First-principles data

Q: What does DFT-r2SCAN give for Y$_3$RhPt$_2$Sn$_3$ (P-62m)?
A: The reflectivity at 450 nm is 44 %, the reflectivity at 550 nm is 47 %, the reflectivity at 633 nm is 48 % and the reflectivity at 650 nm is 49 %.

Q: What does DFT-r2SCAN give for Ni2Zn11 (I-43m)?
A: The modulus of rigidity is 55 GPa and the E-modulus is 142 GPa.

Task: estimate the DFT-r2SCAN result for Nb2VC2 (C2/m).
Answer: V$_{zz}$(V) -8.14 ×10²¹ V/m², EFG asymmetry parameter η at the V site 0.46, V NQCC (absolute value) 10.2 MHz and position of the highest-frequency peak in the vanadium NQR spectrum 2.14 MHz

Q: What does DFT-r2SCAN give for Nb13Rh3 (Amm2)?
A: The plasma energy ħω_p is 4.34 eV, the root mean square (RMS) electron velocity on the Fermi surface is 4.02 ×10⁵ m/s, the product of resistivity and mean free path is 11.7 ×10⁻¹⁶ Ω m², the minimum unscreened plasma frequency is 4.13 eV, the plasma frequency along the direction where it is highest is 4.62 eV and the ρλ along the most favorable axis is 11.2 ×10⁻¹⁶ Ω m².

Task: estimate the DFT-r2SCAN result for MgNi$_3$Al$_9$ (C2/m).
Answer: mean atomic volume 15 Å³/atom

Q: What does r2SCAN+U give for Ca$_5$Mn$_4$O$_9$ (Cm)?
A: The F$_{vib}$(50 K) is 53 meV atom⁻¹, the F$_{vib}$(100 K) is 51 meV atom⁻¹, the F$_{vib}$(200 K) is 42 meV atom⁻¹, the F$_{vib}$(298 K) is 23 meV atom⁻¹, the F$_{vib}$(600 K) is -71 meV atom⁻¹ and the F$_{vib}$(1000 K) is -255 meV atom⁻¹.

Task: estimate the DFT-r2SCAN result for the (021) surface of Mg3ZrB6O14 (Cm).
Answer: specific surface energy 1.3 J m⁻²

Task: estimate the DFT-r2SCAN result for Y$_5$ScGa$_2$O$_2$ (Amm2).
Answer: mean atomic volume 20 Å³/atom

Q: What does r2SCAN+rVV10 give for amorphous Si57Hf29Pb14 oxide (remark: a learned potential made the glass)?
A: The vibrational specific heat (harmonic, T = 500 K) is 0.468 J g⁻¹ K⁻¹ and the vibrational specific heat (harmonic, T = 600 K) is 0.491 J g⁻¹ K⁻¹.

Q: What does DFT-r2SCAN give for Ca$_3$(BO$_3$)$_2$ (Pnnm)?
A: The distance to the convex hull is 28 meV atom⁻¹, the atomisation energy per atom is 6.36 eV per atom and the density is 2.90 g/cm3.
Measurements on Ca3(BO3)2 (takedaite, R-3c) find a density of 3.11 g/cm³ (calculated from cell, X-ray).

Q: What does the study of doping limits (r2SCAN+rVV10, against HSE06's band edges) give for SnSb$_2$Te$_4$ (R-3m)?
A: The depth of the n-type pinning level below the bottom of the conduction band is 0.42 eV and the p-type Fermi-level pinning energy above the valence-band maximum is -0.24 eV.

Q: What does r2SCAN with spin–orbit coupling give for C$_{20}$H$_{12}$FeN$_8$Pt (P-1)?
A: The intrinsic σ/τ along the most conductive axis at 900 K is 0.00058 ×10¹⁸ per Ω m s, the undoped σ/τ along the second-best conducting axis at 900 K is 0.00045 ×10¹⁸ per Ω m s and the undoped electrical conductivity over relaxation time along the third principal axis at 900 K is 4.2e-05 ×10¹⁸ per Ω m s.

Task: estimate the BLYP result for hexagonal HoMnO$_3$ (P6$_3$cm) (remark: 4f moments left out).
Answer: Mn spin magnetic moment m$_s$ 3.06 Bohr magnetons
Experimentally, it has an ordered moment of 3.1 μB (for Mn, 2 K, neutron powder diffraction).

Task: estimate the DFT-r2SCAN result for CaRh$_2$In$_9$ (P6/mmm).
Answer: reflectivity at 450 nm 63 %, reflectivity at 550 nm 66 %, reflectivity at 633 nm 66 % and reflectivity at 650 nm 66 %

Q: What does r2SCAN+rVV10 give for the Cs$_3$Bi$_2$Br$_9$ perovskite (10-10) surface (outermost layer half a layer of CsBr, subsurface 2 Br)?
A: The tensile surface stress τ averaged over in-plane directions is 0.0 N/m.

Q: What does DFT-r2SCAN give for Pd$_9$Cu$_2$Ag (P4/mmm)?
A: The incompressibility is 171 GPa.